Nitrogen
First ionization energy: 14.53 eV

Es
First ionization energy: 6.37 eV

Sulfur
First ionization energy: 10.36 eV

No
First ionization energy: 6.63 eV

Sodium
First ionization energy: 5.14 eV

Rubidium
First ionization energy: 4.18 eV